DFT results

r2SCAN with HSE06 band edges gives a Ta self-interstitial in triclinic Bi3TaO7 (bismuth tantalum oxide) in No. 2 (remark: further charges may be stable) a transition level above valence band (+5/+4) of 2.42 eV, a transition level below conduction band (+5/+4) of 1.30 eV, a transition level above valence band (+4/+1) of 2.57 eV and a transition level below conduction band (+4/+1) of 1.16 eV.

r²SCAN gives tetragonal Sr-Ca-Sn compound SrCaSn6 in No. 123 a quadrupole coupling size (Ca) of 0.286 MHz and a highest NQR line (Ca) of 0.061 MHz.

GGA-PBEsol predicts that orthorhombic Mg2PtO4 (magnesium platinum oxide) in No. 65 has a volume of 11.1 Å³/atom.

r²SCAN gives monoclinic Sr-Ir-Sn compound Sr2Ir2Sn in No. 15 a unscreened plasma energy of free electrons of 1.71 eV, a least unscreened plasma energy over polarisations of 1.27 eV, a lowest plasmon of 11.89 eV, a sunlight absorbed by an opaque piece of 53 %, a daylight through a 10 nm film of 28 % and a width of hyperbolic range of 0.00 eV.

r2SCAN+rVV10 gives tetragonal CsRbTl2Cl8 (cesium rubidium thallium chloride) in No. 82 an energy above hull of 35 meV/atom, a cohesive energy of 2.83 eV/atom, a density of 3.77 g/cm³ and a formation energy with spin-orbit coupling of -1.423 eV/atom.

GGA-PBEsol predicts that CrNbWN3 in P3m1 (remark: not the ground state; doubtful; without LO-TO splitting) has a highest zone-center phonon of 598 cm-1.

r2SCAN+rVV10 gives KCeThTe6 in Amm2 an electrons per atom (filled shells, Th 5f) of 0.6, a band centre from the Fermi level (filled shells, Th 5f) of -1.48 eV, an electrons per atom (filled shells, Te 5s) of 1.8, a band centre from the Fermi level (filled shells, Te 5s) of -10.62 eV, an electrons per atom (filled shells, Te 5p) of 4.3 and a band centre from the Fermi level (filled shells, Te 5p) of -2.16 eV.

r²SCAN gives Ba4PuNb3O12 in Im-3m a nearest neighbours (Nb–O) of 1.96 Å, a nearest neighbours (Pu–O) of 2.24 Å and a nearest neighbours (Ba–O) of 2.97 Å.

r²SCAN predicts that Sb substituting for Te in MgCdSTe in Pmm2 (1 in 8) has a lattice constant a of 4.266 Å, a lattice constant b of 4.390 Å, a lattice constant c of 6.161 Å, a mean distance from the doped site to its 4 nearest neighbours of 2.776 Å and a change in volume per atom of 0.012 %.

GGA-PBEsol predicts that rhombohedral VMoC2 (vanadium molybdenum carbide) in No. 160 has a lowest optical phonon at the zone centre (negative if imaginary) of 225.5 cm⁻¹, a resistivity from phonons at 300 K (in the basal plane) of 23.77 μΩ cm, a resistivity from phonons at 300 K (along c) of 15.59 μΩ cm, an electron-phonon coupling constant λ of 0.444 and an electrons' mean free path at 300 K of 5.463 nm.

PET-OMat-S (machine-learned potential) gives MgYZn2In in I-4m2 a lowest optical phonon at the zone centre (negative if imaginary) of 87.51 cm⁻¹.

r2SCAN with HSE06 band edges predicts that a H interstitial in rhombohedral barium titanate (in the growth regime where the defect forms most readily) (remark: further charges may be stable) has a formation energy with Fermi level at valence band top (charge +1) of -1.41 eV and a formation energy with Fermi level at valence band top (charge -1) of 6.67 eV.

r²SCAN predicts that Hf3Co4P4 in Immm has a theoretical band gap with spin-orbit coupling of 0.00 eV.

r²SCAN predicts that keutschite (AgCu2AsS4) has an electron Frohlich coupling of 0.089, an electron polaron binding of 2.7 meV, an electron polaron mass of 0.12 m_e, a hole Frohlich coupling of 0.164, a hole polaron binding of 5.0 meV and a mean longitudinal polar phonon of 31 meV.

r²SCAN predicts that trigonal Li2Sc2Hf5N8 (lithium scandium hafnium nitride) in No. 164 has a mean surface energy of the equilibrium shape of 0.78 J/m², a share of the equilibrium shape on its main form of face of 64 %, a flatness of the equilibrium shape of 4.46, an elongation of the equilibrium shape of 1, a sphericity of the equilibrium shape of 0.60 and a formation energy of a 5 nm particle of -1.727 eV per atom.

r2SCAN+rVV10 with HSE06 band edges gives Fm-3m KH(100) on Pbca ZnSb(100) a valence offset (film less substrate) of -0.551 eV.

GGA-PBEsol predicts that K5AuCl4 in C2/m has a formation energy of -1.60 eV/atom.

Slack's formula on r2SCAN+U's elastic constants gives monoclinic Sm2MnTiO6 (samarium manganese titanium oxide) in No. 14 a lattice thermal conductivity at 300 K by Slack's formula of 5.6 W/(m K).

r2SCAN and r2SCAN+rVV10 gives tetragonal Ga2SeS2 in No. 109 a static dielectric constant of 7.6.

r²SCAN gives monoclinic Ba-Pt-Ga compound Ba3Pt2Ga4 in No. 12 an absorption of a small sphere in water (400 to 700 nm) of 23 μm²/μm³ and an absorption of a small sphere in water (700 to 1350 nm) of 6.6 μm²/μm³.

r²SCAN predicts that hexagonal Y-Pd-Ag compound Y3Pd2Ag3 in No. 189 has a width of hyperbolic range of 0.00 eV and a mean interband ε2 from 800 to 2500 nm of 36.

r²SCAN predicts that monoclinic Sc-Ag-Ga compound ScAgGa in No. 12 has a plasma frequency of 4.12 eV, a rms Fermi velocity of 5.23 ×10⁵ m/s, a resistivity times mean free path of 15.8 ×10⁻¹⁶ Ω m², a lowest plasma frequency of 3.56 eV, a highest plasma frequency of 4.49 eV and a resistivity times mean free path along best axis of 12.4 ×10⁻¹⁶ Ω m².

r²SCAN predicts that orthorhombic BaMoO4 (barium molybdate) in No. 62 has a quadrupole coupling size (Mo) of 1.25 MHz and a highest NQR line (Mo) of 0.350 MHz. Experimentally, BaMoO4 (I41/a) has a quadrupole coupling of 1.68 MHz (for Mo, for ⁹⁵Mo).

r²SCAN gives a neutral V vacancy in V8N in P42/mnm (site 8i at 0.11 0.63 0, V-rich) a unrelaxed formation energy of 3.51 eV and a change of net moment of 0.0 μB.